Within r²SCAN, ordered AgIn0.5Ga0.5 (R3m) is found to have a N_4d(E_F) of Ag in states/(eV·Ag atom) of 0.062, a N_5s(E_F) of In in states/(eV·In atom) of 0.12, a N_5p(E_F) of In in states/(eV·In atom) of 0.36, a N_4s(E_F) of Ga in states/(eV·Ga atom) of 0.14 and a N_4p(E_F) of Ga in states/(eV·Ga atom) of 0.35. Si19.9Ge10.1Ca4.9O65 glass was studied in r2SCAN+rVV10 (remark: a learned potential made the glass; this method failed its lab check; its conductivities tend to be low), where its AF thermal conductivity at 600 K equals 0.843 W/(m K). Within HSE06, Ge on Si's site next to interstitial H in diamond cubic Si (Fd-3m) (remark: shallow levels aren't counted) is found to have a most positive stable charge state of 1 e and a most negative stable charge state of -1 e. Sn2SeTe (Cm) (-0.5% uniaxial strain along [100]) was studied in B3LYP, where its theoretical E_g (direct) equals 1.643 eV. BaZn(BO3)F (P-6) (carriers: both) was studied in HSE06 with spin-orbit coupling where it matters, where its electron effective mass m* equals 0.50 m_e. Within r²SCAN, WFe3Pd12 (P4/mmm) is found to have a heat of formation of -0.11 eV atom⁻¹. Experimentally, MoO5V (P4/n) has an ordered moment of 0.41 μB (for V, 2 K, neutron powder diffraction). MoO5V (Cc) was studied in r2SCAN+U, where its maximum magnetic moment on an individual atom equals 0.70 Bohr magnetons, its net magnetization equals 0.00 T and its energy advantage of parallel spin alignment over the best alternative arrangement equals -2 meV per magnetic atom. Within HSE06, Br5ClCs2V (Fmm2) is found to have a theoretical energy gap of 1.62 eV. Within r²SCAN, FeMn2Sn (Imm2) is found to have a theoretical energy gap of 0.00 eV. Within r²SCAN, BiCaRh (Pnma) is found to have a reflectance at a wavelength of 450 nm of 38 %, a reflectance at a wavelength of 550 nm of 36 %, a reflectance at a wavelength of 633 nm of 39 % and a reflectance at a wavelength of 650 nm of 41 %. Within HSE06, Cs3TiF7 (P4/mbm) is found to have a theoretical E_g (direct) of 5.18 eV and a theoretical band-gap energy (incl. SOC) of 5.17 eV. Within r²SCAN, AlC3Cr2Ti2 MAX phase is found to have a DOS within ~0.4 eV of E_F of 0.368 states/eV per atom, a spin polarisation near the Fermi level of 34.81 % and a largest single-site spin moment (m_max) of 1.909 Bohr magnetons. Within optPBE-vdW, Cu5Pd6V (Cmmm) is found to have a DOS within ~0.4 eV of E_F of 0.652 states/eV per atom. The (010) face of ClK3O (Pnma) (K-terminated, with O beneath, from the bulk band edges) was studied in r2SCAN+rVV10, where its surface IP equals 2.51 eV. AmO5SiV (P-1) was studied in r2SCAN+U, where its absolute local spin moment on Am including SOC equals 5.21 Bohr magnetons and its absolute local spin moment on V including SOC equals 1.43 Bohr magnetons. Within r²SCAN, Pr2Ru3Ge5 (Ibam) is found to have a plasma frequency of 1.41 eV, a r.m.s. Fermi speed of 3.26 ×10⁵ m/s, a resistivity–mean free path product (ρλ) of 87.7 ×10⁻¹⁶ Ω m², a lowest free-carrier plasma energy of 0.94 eV, a largest intraband plasma frequency of 1.83 eV and a resistivity × MFP along the best axis of 59.1 ×10⁻¹⁶ Ω m². Within r²SCAN, Ag3Au2Sn (R32) is found to have a magnetic moment per atom of 0.00 μB per atom. Within r²SCAN, Cr2GaNaO8 (C2/m) is found to have an elastic constant C46 of -3.7 GPa. NiPdGe (P63/mmc) was studied in PBEsol, where its heat of formation equals -0.39 eV atom⁻¹. Within r²SCAN, Ag12Al3Sn (P4/mmm) is found to have an abs. cross section per particle volume (small sphere in water, 400–700 nm) of 23 μm²/μm³ and an abs. cross section per particle volume (small sphere in water, 700–1350 nm) of 2.0 μm²/μm³. Within r2SCAN+rVV10, MnC6O2N6H8 (C2/m) is found to have a mass per unit volume of 1.66 g/cm3. Within r2SCAN+rVV10, Bi3Cl7Se (P3m1) is found to have a bismuth 6s occupation number per atom of 2.0, a bismuth 6s band centre (filled states only, valence band top at zero) of -9.16 eV, a bismuth 6p occupation number per atom of 1.9, a selenium 4p occupation number per atom of 4.4, a selenium 4p band centre (filled states only, valence band top at zero) of -1.21 eV and a chlorine 3p occupation number per atom of 5.4. Within r2SCAN+rVV10, the (100) face of CsSbSe2 (P2_1/c) (Sb-terminated, with Se beneath, from the bulk band edges) is found to have a surface IP of 4.69 eV. A nickel-for-aluminum substitution (NiAl) in Al2O3 glass (arithmetic mean over sites) was studied in HSE06 (remark: this method missed its lab check; a learned potential made the glass; only 3 of 6 sites gave a value; often inside a band), where its vertical (Franck–Condon) -1 → -2 transition level above the VBM equals 6.54 eV and its unrelaxed charge transition level, energy below E_CBM, -1 → -2 in the -1 geometry equals -1.08 eV.